- Sc3Ga2 [No. 140]: DFT (r2SCAN) cell volume per atom 20.3 A^3/atom [experimental value: volume = 20.35 Å³/atom (diffraction)]
- SiS [Cmc21]: r2SCAN+D3(BJ) cell volume per atom 22.1 A^3/atom
- Lu2RuAl [No. 38]: DFT (r2SCAN) formation energy per atom -0.42 eV per atom
- ordered Mg0.75Hg0.25O [No. 65]: r2SCAN+SOC (remark: The undoped crystal's own electrons and holes change the coefficient by 10 μV/K or more up to 10¹⁸ per cm³ at 900 K, and the second set's often at heavier doping and lower temperature too. Those values hang on the gap, and on giving electrons and holes the same relaxation time. r2SCAN usually makes a gap too narrow. HSE06 gives these bands a gap of 2.09 eV) intrinsic a-axis conductivity per unit relaxation time (σa/τ) at T = 900 K 0.0076 ×10¹⁸ per Ω m s, intrinsic b-axis conductivity normalised by the relaxation time τ at 900 K 0.0049 ×10¹⁸ per Ω m s, intrinsic c-axis conductivity per unit relaxation time (σc/τ) at T = 900 K 0.0050 ×10¹⁸ per Ω m s
- SrNi2Al5 [No. 71]: DFT (r2SCAN) absolute value of eQV_zz/h at the nickel nucleus 4.64 MHz, frequency of the uppermost Ni NQR line 2.46 MHz
- La4Ti3O12 [No. 148], neutral vacancy on the O sublattice (V_O), 18f position, fractional coordinates -0.0, 0.44, 0.29, oxygen-rich environment: DFT (r2SCAN) unrelaxed defect formation energy 6.26 eV, ΔM_tot 0.0 μB
- Ba2PF [No. 156]: r2SCAN+rVV10 m* of holes parallel to the (001) plane 3.6 m0
- AgSe5 [No. 9]: r2SCAN+rVV10 shortest Se–Se distance 2.33 Å, distance between the nearest silver and selenium atoms 2.56 Å
- Ge11Si [No. 115], neutral Si-on-Ge antisite defect (Si_Ge) (site 3 of 6), simulation box of 24 atoms: DFT (LDA) calculated electronic gap between occupied and empty levels 0.186 eV
- CaNiIn2 [No. 63], (010)-oriented surface, top layer Ca, then 2 In: DFT (r2SCAN) direction-averaged surface stress (tensile positive) 0.2 N/m
- ZrTa2Fe3 [No. 123], spin-paired calculation: SCAN calculated energy gap 0.00 eV
- La2MgGe3 [Pnma]: DFT (r2SCAN) cell volume per atom 25.3 A^3/atom
- In4P3Sb [Amm2], +1.5% biaxial strain in the (100) plane: GFN1-xTB (tight binding) (remark: without LO-TO splitting) highest-frequency Γ mode without LO–TO splitting 314 1/cm
- MgMnV(PO4)2F2 [P-1], (001) surface, ending in O over PF, O and O: DFT (r2SCAN) E_vac − EF 7.61 eV
- TaNb2Se4S2 [No. 8]: r2SCAN+rVV10 K0 48 GPa
- BiFe2Si2O9 [No. 1]: r2SCAN+U+rVV10 effective mass of holes within the layers 6.5 m0, mdh* 9.5 m0, VB effective density of states at 300 K 7.3e+20 cm^-3, VB1–VB2 splitting in the spin channel of the VBM 0.41 eV, E_VBM − E_VBM(opposite spin) 0.17 eV